DFT results

formula, space group, case, functional, volume [Å³ per atom], observed
ordered Cd0.4Hg0.6S0.2Te0.8, No. 8, -, BLYP, 37.2, -
rock-salt BaSe, Fm-3m, -, PET-OMAD-S (machine-learned potential), 35.3, volume 35.94 Å³/atom (diffraction)
Mg3Al2P4, C2/c, at 3 GPa, SevenNet-0 (machine-learned potential), 19.2, -
Fe2Co7, No. 162, -, MACE-MPA-0 (machine-learned potential), 11.2, -
HfTa2C2, No. 166, -, r2SCAN, 13.3, -
Nb0.5Mn0.5B2, P6/mmm, random alloy, r2SCAN, 8.8, -
BaCdOS, No. 186, -, HSE06, 23.9, -
BaLaNO, No. 160, +1.5% biaxial strain in the (10-10) plane, AM05, 19.9, -
Li4Fe3GaO8, No. 166, -, HSE06, 9.0, -
PuI2Cl, No. 71, -, r2SCAN+rVV10, 40.1, -
SrNi2Ga2, No. 70, -, HSE06, 18.8, -
Ba2Pt, No. 136, -, r2SCAN, 43.7, -
Sr12MgAg5, No. 71, -, r2SCAN, 39.4, -
Ni2Pt3Cu4, No. 12, -, r2SCAN, 12.7, -
zinc-blende BeTe, -, -, CHGNet 0.3.0+D3(BJ) (machine-learned potential), 21.7, -
YMg3Ga2, Immm, -, r2SCAN, 21.7, -
LaHI2, No. 194, -, r2SCAN+rVV10, 30.0, -
GaBr2, No. 164, -, BEEF-vdW, 30.8, -
Nb12Sn3Bi, No. 47, -, r2SCAN, 18.8, -
YPtH, No. 63, -, r2SCAN, 15.1, -
CaGa2SiN4, No. 121, at 12 GPa, r2SCAN-L, 10.8, -
CaScBi2, No. 166, -, r2SCAN+rVV10, 30.0, -
NiCuZn2, No. 59, -, r2SCAN, 12.0, -
ordered Zn2Si0.5Ge0.5O4, No. 216, -, r2SCAN, 10.0, -
Cu3AgSi2Se6, No. 1, -, PET-OMat-S (machine-learned potential), 22.3, -
Cu6OF11, No. 38, -, r2SCAN, 11.7, -
ScPb, I41/amd, -, r2SCAN, 24.2, -
HgTiPt6, P4/mmm, -, PBEsol, 15.4, -
SrSbSe2F, No. 129, -, vdW-DF-cx, 23.8, -
ilmenite-type LiNbO3, No. 148, +0.5% biaxial strain in the (0001) plane, PET-OMat-S (machine-learned potential), 11.7, unstrained LiNbO3 (R-3): volume 11.26 Å³/atom (diffraction)
Nb2MoO8, No. 35, at 2.5 GPa, PBEsol, 13.7, -
monoclinic KO3Cl, P21/m, -, r2SCAN, 16.9, volume 17.05 Å³/atom (diffraction)